## MoGe$_2$(001) [Pnma] on ScAuSn(110) [F-43m]
r2SCAN+rVV10 results
remark: this method failed a lab check: work of separation
work of separation: 2.63 J/m^2

## Rb$_2$Pd(NO$_2$)$_2$Cl$_2$ [Cmce], p-type transport
HSE06 with spin–orbit coupling results
peak τ-scaled power factor σS²/τ at 300 K: 12 ×10¹⁰ W/(m K² s)
peak τ-scaled power factor σS²/τ at 600 K: 25 ×10¹⁰ W/(m K² s)
peak τ-scaled power factor σS²/τ at 900 K: 35 ×10¹⁰ W/(m K² s)

## LaIrZn11 [C2/m]
r2SCAN results
plasma frequency: 4.06 eV
rms electron group velocity at E$_F$: 5.84 ×10⁵ m/s
ρ$_{0λ}$ product: 18.8 ×10⁻¹⁶ Ω m²
smallest intraband plasma frequency: 3.22 eV
maximum plasma frequency: 4.58 eV
best-axis ρλ: 15.8 ×10⁻¹⁶ Ω m²

## Ba$_3$Pd$_2$Bi$_4$ [C2/m]
r2SCAN+rVV10 results
DOS(E$_F$) (with SOC): 0.16 per eV per atom

## TeO$_2$ [P2$_1$/c]
HSE06 results
calculated lowest direct bandgap: 4.36 eV
measured: TeO2 (alpha-TeO2 (paratellurite), P41212): smallest direct gap = 3.79 eV (powder, diffuse reflectance spectroscopy)

## Ti$_2$W$_3$ [R-3m], +3% biaxial strain in the (0001) plane
MACE-MPA-0 (machine-learned potential) results
remark: without LO-TO splitting
highest Γ-point phonon frequency: 260 cm-1

## Sr2IBr3 [R-3m]
HSE06 results
calculated single-layer band gap: 5.84 eV

## MgAg$_7$Al$_4$ [P-3m1]
r2SCAN results
electron occupation of the 4d subshell per silver atom: 9.8
Ag 4d-band center vs. E$_F$ (occupied states): -5.81 eV
electron occupation of the 3p subshell per aluminum atom: 2.7
Al 3p-band center vs. E$_F$ (occupied states): -3.76 eV

## Sr$_2$AuF$_6$ [Cmce]
HSE06 results
calculated E$_{gap}$: 3.07 eV

## HfGeTe [P4/nmm]
r2SCAN results
DOS(E$_F$) (with SOC): 0.12 per eV per atom

## Ca$_3$BiTe [Cmce]
r2SCAN+rVV10 shifted to the HSE06 gap results
calculated E$_{onset}$ − E$_g$: 0.35 eV
photon energy at which the direct absorption coefficient reaches 10 μm⁻¹: 1.22 eV
absorption coefficient at 589 nm from direct transitions: 10 per μm
ideal solar cell efficiency η (thickness L = 0.5 μm, direct absorption): 14.9 %

## TiIrGa$_5$ [P4/mmm], recoil-free γ-ray resonance absorption by iridium-193
r2SCAN results
isomer shift (IS) at the Ir site relative to Ir metal: -0.17 mm/s

## AgAlSiO$_4$ [I-4]
r2SCAN results
lattice parameter a: 4.991 Å
length of lattice vector c: 7.620 Å
D$_{calc}$: 3.970 g/cm³
mean distance to the closest neighbouring atom: 1.758 Å

## PtS [P42/mmc], F on S's site
r2SCAN with HSE06 band edges results
transition level ε(+/0) measured from the VBM: 1.44 eV
transition level ε(+/0) measured down from the CBM: 0.21 eV

## CsNdTe$_2$ [R-3m], at 300 K
r2SCAN+rVV10 results
ω at 50% κ$_{ph}$ accumulation: 39 cm-1
ω at 90% κ$_{ph}$ accumulation: 80 cm-1

## HfZrIn [P4/nmm], -1.2% biaxial strain in the (110) plane
r2SCAN+SOC results
calculated E$_{gap}$: 0.00 eV